Computed values

silver(I) perrhenate (space group P2$_1$/c, monoclinic) by a learned potential, harmonic, on a structure that the potential relaxed and DFT didn't -> lowest optical phonon at Γ (negative if imaginary) by a learned potential -19 cm⁻¹, highest phonon at Γ without the LO shift by a learned potential 988 cm⁻¹, lowest phonon among the waves that double the cell (negative if imaginary) by a learned potential -17 cm⁻¹, most imaginary phonon (negative, or 0 if there is none) by a learned potential -19 cm⁻¹, top of the phonon spectrum by a learned potential 993 cm⁻¹ [measured: AgReO4 (I41/a): highest zone-centre phonon = 943 cm⁻¹ (powder, Raman)]
Zr$_2$TcIn (space group P4/mmm, tetragonal) by r²SCAN -> net magnetic moment 0.00 μB per atom
NaFe2O2N (space group P21) by HSE06 -> theoretical least direct gap 3.23 eV, density 3.87 g/cm³
cooperite (platinous sulfide), uniaxial strain ∥ [001]: -0.5% by PBEsol -> mean transverse strain 0.252 %
Y$_2$MgSe$_4$ (space group P2/m, monoclinic) by r²SCAN+rVV10 -> net magnetic moment 0.00 μB per atom
CsBeI$_3$ (space group Immm, orthorhombic) by HSE06 -> theoretical least direct gap 4.96 eV
HfPtSi (space group Pnma) by PET-OMAD-S (machine-learned potential) -> bulk modulus 187 GPa
MgRh$_4$Ir$_4$ (space group I4/mmm, tetragonal) by r²SCAN -> density 15.62 g/cm³, energy above competing phases 91 meV/atom, cohesive energy 5.84 eV/atom, states at Fermi level 1.22 per eV per atom
AlRhV$_2$O$_8$ (space group Cm, monoclinic) by HSE06 -> theoretical band gap 1.94 eV
rhombohedral bismuth triselenide, 2D form, 1-layer slab by PET-OMat-S+D3(BJ) (machine-learned potential) -> cleavage energy 0.36 J/m²
Zr2V3Os (space group P63/mmc) by r²SCAN -> density 8.80 g/cm³, energy above competing phases 17 meV/atom, cohesive energy 5.91 eV/atom, states at Fermi level 0.74 per eV per atom
ditantalum silicide (space group I4/mcm, tetragonal) by LDA+SOC (remark: doubtful: it includes the strain energy of another functional's geometry) -> formation energy -0.58 eV per atom [measured: formation enthalpy = -127 kJ/mol (298 K)]
RbYS$_2$ (space group R$\bar{3}$m, rhombohedral), -2% (0001) biaxial strain by PBEsol -> lattice constant a 3.937 Å, lattice constant c 22.94 Å, density 3.859 g/cm³, mean distance to the nearest neighbour 2.854 Å, shortest distance from S to its first shell of neighbours 2.722 Å, longest distance from S to its first shell of neighbours 2.722 Å [measured: unstrained RbYS2 (R-3m): a = 4.044, c = 22.827 Å (302 K, diffraction)]
EuBi$_3$O$_4$Br$_4$ (space group P4mm, tetragonal) by r²SCAN+rVV10 (remark: the magnetic order is undecided) -> largest atomic moment 6.04 μB, magnetisation 0.28 T, size of the spin polarisation at Fermi level 94 %, lead of parallel spins over the best other order 0.0 meV per magnetic atom
Ca$_2$TiO$_4$ (space group I4/mmm, tetragonal) by r²SCAN -> density 3.69 g/cm³, energy above competing phases 44 meV/atom, cohesive energy 6.22 eV/atom
La$_2$AcNpO$_8$ (space group P2$_1$/m, monoclinic) by r²SCAN -> net magnetic moment 0.00 μB per atom
WNbC (space group R3m) by r²SCAN -> volume 13.2 Å³ per atom
Li$_3$LuI$_6$ (space group P$\bar{3}$1m, trigonal) by r²SCAN+rVV10 -> density 4.92 g/cm³, energy above competing phases 3 meV/atom, cohesive energy 3.25 eV/atom
Tm$_3$ScNi$_8$Sn$_4$ (space group Pm$\bar{3}$m, cubic) by r²SCAN (remark: 4f moments left out) -> net magnetic moment 0.00 μB per atom
Hg$_3$AsS$_4$Br (space group P6$_3$mc, hexagonal) by r²SCAN -> density 6.26 g/cm³, energy above competing phases 8 meV/atom, cohesive energy 2.22 eV/atom
uranium(III) nitride (space group P6$_3$/mmc, hexagonal), without spin polarization by r²SCAN -> density 14.58 g/cm³, cohesive energy 6.14 eV/atom, states at Fermi level 1.116 per eV per atom [measured: UN (NaCl type, Fm-3m): density = 14.31 g/cm³ (X-ray); UN (cubic, Fm-3m): cohesive energy = 6.68 eV per atom (atomization enthalpy at 298 K, thermochemical cycle)]
NbHTe$_2$ (space group R3m, rhombohedral) by r²SCAN+rVV10 -> volume 20.6 Å³ per atom
Bi2Te3-type indium sesquitelluride (space group R$\bar{3}$m, rhombohedral), 2D form, 1-layer slab by PBE+D3(BJ) -> cleavage energy 0.54 J/m²
TaW$_3$ (space group Pm$\bar{3}$m, cubic) by MACE-MPA-0 (machine-learned potential) (remark: without LO-TO splitting) -> highest zone-center phonon frequency 151 cm⁻¹
rubidium lead trichloride (space group Amm2, orthorhombic) by HSE06 -> theoretical band gap 3.53 eV
MgAg$_2$In (space group Fm$\bar{3}$m, cubic) by LDA -> volume 17.5 Å³ per atom
HfGeSe (space group P4/nmm) by r²SCAN -> formation energy -1.04 eV per atom
TbScS3 (space group Pnma) by r²SCAN (remark: without LO-TO splitting) -> highest zone-center phonon frequency 360 cm⁻¹
MnAu4 (space group I4/m) by r²SCAN -> density 16.42 g/cm³, energy above competing phases -17 meV/atom, cohesive energy 3.58 eV/atom, states at Fermi level 0.29 per eV per atom [measured: density = 16.7 g/cm³ (ordered tetragonal)]
GaAl2As3 (space group P3m1) by HSE06@PBE -> theoretical band gap 1.89 eV
AuBiIn (space group F$\bar{4}$3m, cubic) by MS2 -> density of states within about 0.2 eV of the Fermi level 0.601 states/eV per atom, mean Fermi velocity 8.054 10⁵ m/s
LiEuAlF6 (space group P-31c) by r²SCAN -> density 4.33 g/cm³, energy above competing phases -1 meV/atom, cohesive energy 5.21 eV/atom